First-principles data

## argutite (germanium oxide), +1.5% biaxial (001) strain at constant perpendicular cell length
PBE results
calculated smallest direct gap: 1.333 eV
experiment: unstrained GeO2 (rutile, P42/mnm): band gap = 4.6 eV (single crystal, spectroscopic ellipsometry)

## sodium biselenate (P21/c, no. 14)
HSE06@PBE results
calculated smallest direct gap: 5.804 eV

## calcium difluoride (Fm-3m, no. 225)
PBEsol results
calculated smallest direct gap: 7.504 eV
experiment: smallest direct gap = 12.1 eV (far-UV reflectance)

## caesium hexachlorogermanate (Fm-3m, no. 225)
HSE06@PBE results
calculated smallest direct gap: 3.509 eV

## Ca2ZrHfO6 (P4/mmm, no. 123)
r2SCAN results
calculated smallest direct gap: 4.086 eV

## RbO3Cl (R3m), on the lattice of RbO3Br
GW (G0W0 from PBE) results
calculated smallest direct gap: 8.816 eV

## cubic diamond (carbon)
PBE results
calculated smallest direct gap: 5.622 eV
experiment: smallest direct gap = 7.3 eV (diamond, Γ25'v to Γ15c)

## CuYO2 (P63/mmc, no. 194), with the lattice vectors of CuInO2
PBEsol results
calculated smallest direct gap: 2.661 eV

## K2NiF4-type dibarium stannate, P = 3 GPa
PBE0@PBE results
calculated smallest direct gap: 5.725 eV

## plumbous oxide (Cmce, no. 64)
LDA results
calculated smallest direct gap: 1.721 eV
experiment: PbO (P4/nmm): smallest direct gap = 2.84 eV (300 K, optical absorption)

## B6P (R-3m), -1.2% biaxial strain in the (0001) plane
vdW-DF-C09 results
calculated smallest direct gap: 2.538 eV

## GaScN2 (P3m1)
r2SCAN results
calculated smallest direct gap: 2.662 eV

## zincblende magnesium telluride, P = 3 GPa
r2SCAN0 results
calculated smallest direct gap: 4.515 eV
experiment: MgTe (F-43m) at ambient pressure: band gap = 3.5 eV (quoted in the Experimental column of Table 1)

## SnCSi6 (P-42m, no. 111), +1.5% uniaxial strain parallel to [001]
B3LYP results
remark: doubtful: the k-points may have missed a band edge, or a crossing of bands
calculated smallest direct gap: 0.789 eV

## Sn2S3Se (P3m1, no. 156), +0.75% isotropic strain within the (0001) plane
HSE06@PBE results
calculated smallest direct gap: 1.653 eV

## Al8P5As3 (Pm, no. 6)
PBE0@PBE results
calculated smallest direct gap: 3.090 eV

## SrMg2Sb2 (P-3m1, no. 164), with the lattice vectors of CaMg2Sb2
HSE06@PBE results
calculated smallest direct gap: 2.029 eV

## InAlN2 (P3m1, no. 156), -2.4% isotropic strain within the (10-10) plane
HSE06@PBE results
calculated smallest direct gap: 2.144 eV
experiment: Al0.5In0.5N (alloy, wurtzite, P63mc): optical gap = 2.56 eV (film, sputtered on sapphire, degenerate n-type 10^20-10^21 cm-3, Burstein-Moss shifted)

## alpha-aluminium hydride, P = 3 GPa
HSE06@PBE results
calculated smallest direct gap: 4.162 eV
experiment: AlH3 (R-3c) at ambient pressure: optical gap = 3.72 eV (powder, UV-vis diffuse reflectance absorption edge)

## NaLi2Sb (Fm-3m)
LDA results
calculated smallest direct gap: 1.624 eV

## NaLiS2 (P63/mmc, no. 194), +2.25% biaxial (0001) strain at constant perpendicular cell length
PBE results
calculated smallest direct gap: 0.990 eV

## zincblende cadmium(II) selenide (F-43m, no. 216)
HSE06 results
calculated smallest direct gap: 1.232 eV
experiment: band gap = 1.7 eV (zincblende, 300 K)

## tin(II) sulfate (Pnma, no. 62), P = 9 GPa
HSE06@PBE results
calculated smallest direct gap: 5.045 eV

## SrCaSTe (R3m, no. 160)
rVV10 results
calculated smallest direct gap: 2.186 eV

## CdZnSSe (R3m, no. 160)
PBEsol0 results
calculated smallest direct gap: 2.788 eV
experiment: Cd0.5Zn0.5S0.5Se0.5 (wurtzite, P63mc): band gap = 2.45 eV (film, 300 K, optical transmission)

## H4NF-I, sheared by +6.75% between the [1-100] and [0001] axes
GW (G0W0 from PBE) results
calculated smallest direct gap: 9.802 eV

## Na2HgO2 (I4/mmm, no. 139)
PBEsol results
calculated smallest direct gap: 1.835 eV

## CdBeSSe (P3m1, no. 156)
PBE results
calculated smallest direct gap: 1.028 eV

## In2Ga3As5 (R3m, no. 160), with the lattice vectors of In2Ga3P5
LDA results
calculated smallest direct gap: 0.264 eV
experiment: Ga0.6In0.4As (alloy, F-43m): band gap = 0.9 eV (polycrystal, direct, n-type, extrapolated to 0 K, optical absorption)

## ZrTi3O8 (Cmmm, no. 65)
B3LYP results
calculated smallest direct gap: 3.785 eV

## delafossite LaCuO2
PBE0 results
calculated smallest direct gap: 4.669 eV

## zincblende SiGe (F-43m, no. 216), -1.5% biaxial (001) strain at constant perpendicular cell length
GW (G0W0 from PBE) results
calculated smallest direct gap: 2.874 eV